First-principles data

tetragonal MnNi2Pt (P4/mmm) by PBEsol+SOC → density of states within about 0.2 eV of the Fermi level 1.054 states/eV per atom, largest spin moment on one atom 3.265 μB, largest orbital moment on one atom, in size 0.073 μB
Nb5AlSn2 (I4/mcm), (101) surface, ending in Nb over Sn by r²SCAN → work function 4.09 eV
rhombohedral F12K6Pt (R-3) by HSE06 → sizes of the largest moments within atomic spheres (F) 0.34 μB
Na2BeB2O5 (C2/c), B vacancy by r²SCAN with HSE06 band edges → zero phonon line (electron capture at charge 0) 3.58 eV, relaxation energy (electron capture at charge 0) 2.56 eV, mean phonon energy (electron capture at charge 0) 68 meV, classical barrier to nonradiative capture (electron capture at charge 0) 0.10 eV
Zn3InGaO6 (R3m), In vacancy by HSE06 (remark: further charges may be stable) → transition level above valence band (-2/-3) 1.87 eV, transition level below conduction band (-2/-3) 0.93 eV
triclinic C10H5Cl2NO2 (P-1), at 3 GPa by HSE06+D3 → volume 10.0 Å³/atom; vs measured: C10H5Cl2NO2 (P-1) at ambient pressure: volume = 11.82 Å³/atom (173 K, diffraction)
Tutton salt Tl2Cu(SeO4)2·6H2O by r²SCAN → energy above hull 0.0 meV/atom, cohesive energy 3.57 eV/atom, density 4.04 g/cm³, formation energy with spin-orbit coupling -0.946 eV/atom; vs measured: density = 3.94 g/cm³ (monoclinic, single crystal)
orthorhombic BrHgRb2 (Cmcm) by r²SCAN+rVV10 → states at Fermi level with spin-orbit coupling 0.39 per eV per atom